First-principles data

Within DD-r2SCANH with spin-orbit coupling, CdIn2S4 (space group Fd-3m) (on the r2SCAN structure) is found to have a calculated band gap of 2.7 eV. In the lab, CdIn2S4 (Fd-3m) shows a band gap of 2.3 eV (spinel).
C18H36B20Cu2 (space group P-1) was studied in HSE06, where its calculated band gap equals 4.3 eV.
monoclinic K2UBr4Cl2 (space group C2/m) was studied in r2SCAN+U, where its calculated band gap equals 1.8 eV.
Within r2SCAN, hexagonal LiMnPd2 (space group P-6m2) is found to have a calculated band gap of 0.0 eV.
Within r2SCAN, tetragonal CaY2Cu2 (space group P4/mbm) is found to have a calculated band gap of 0.0 eV.
monoclinic NaH2ICl8 (space group C2/m) was studied in HSE06, where its calculated band gap equals 3.1 eV.
Sr3AgAl3 (space group C2/m) was studied in r2SCAN, where its calculated band gap equals 0.0 eV.
tetragonal Ti2Sb (space group I4/mmm) was studied in r2SCAN, where its calculated band gap equals 0.0 eV.
Within r2SCAN, monoclinic MgAl4O7 (space group C2/c) is found to have a calculated band gap of 5.1 eV.
Within DD-r2SCANH with spin-orbit coupling, monoclinic CsSbCl4 (space group P2/c) is found to have a calculated band gap of 5.5 eV.
Within evGW0@r2SCAN, triclinic ordered HgTe0.5S0.5 (space group P1) is found to have a calculated band gap of 1.3 eV.
Within GW (G0W0 from HSE06), rhombohedral Ge4As2Te7 (space group R-3m) is found to have a calculated band gap of 0.3 eV.
rhombohedral Tl2DyGaI6 (space group R3) was studied in HSE06 (remark: 4f levels left out), where its calculated band gap equals 3.2 eV.
hexagonal K6MoP4 (space group P63mc) was studied in r2SCAN+rVV10, where its calculated band gap equals 1.0 eV.
WSeS (space group P-3m1) was studied in G0W0 with spin-orbit coupling, where its calculated band gap equals 1.2 eV. As measured, WSeS (P3m1) has an optical gap of 1.89 eV (film, 1 layer, 4 K, reflectance contrast and photoluminescence).
Within PBEsol, hexagonal Mo4AlRuN2 (space group P-6m2) (-1.5% uniaxial strain parallel to [11-20]) is found to have a calculated band gap of 0.0 eV.
tetragonal SrY3V4O16 (space group P-4m2) was studied in HSE06, where its calculated band gap equals 0.2 eV.
orthorhombic Bi12FeO20 (space group I222) was studied in HSE06, where its calculated band gap equals 1.8 eV.
Within HSE06, AgZn2AlO4 (space group Pmn21) is found to have a calculated band gap of 2.3 eV.
monoclinic Sb2Se5 (space group P21) was studied in HSE06, where its calculated band gap equals 0.8 eV.
rhombohedral Ho6NpO12 (space group R-3) was studied in HSE06 (remark: 4f levels left out), where its calculated band gap equals 3.8 eV.
hexagonal BaPd3Au2 (space group P6/mmm) was studied in r2SCAN, where its calculated band gap equals 0.0 eV.
Within r2SCAN+rVV10, hexagonal PuBr2 (space group P63mc) is found to have a calculated band gap of 0.0 eV.
Within HSE06, Sc2TaMn2 (space group Cmmm) (remark: doubtful: it relaxed to a cell whose proportions differ from the given one's by over 8%) is found to have a calculated band gap of 0.0 eV.
monoclinic FeTaSe3 (space group P21/m) was studied in r2SCAN+rVV10, where its calculated band gap equals 0.0 eV.
Within HSE06, the (001) surface plane of tetragonal FePt2 (space group I41/amd) (23.0 Å thick film) is found to have a calculated band gap of 0.0 eV.
monoclinic Ga2Te3 (space group Cc) was studied in GW (G0W0 from r2SCAN), where its calculated band gap equals 1.6 eV. Measurements on Ga2Te3 (sphalerite, F-43m) find a band gap of 1.35 eV (298 K).
Within HSE06, tetragonal MgInAlO4 (space group P4122) is found to have a calculated band gap of 4.5 eV.
PbAl(OH)2F3 (space group P-1) was studied in GW (G0W0 from r2SCAN), where its calculated band gap equals 7.6 eV.
Within r2SCAN, rhombohedral Rb4CdF6 (space group R-3c) is found to have a calculated band gap of 5.4 eV.
Within r2SCANh, 2H-WSe2 (space group P63/mmc) (ε_biax = +3% in the (0001) plane) is found to have a calculated band gap of 1.2 eV. In experiments on unstrained WSe2 (layer-type, P63/mmc), the band gap is 1.2 eV.
Within r2SCAN, tetragonal Mo5RuGe2 (space group P-4m2) is found to have a calculated band gap of 0.0 eV.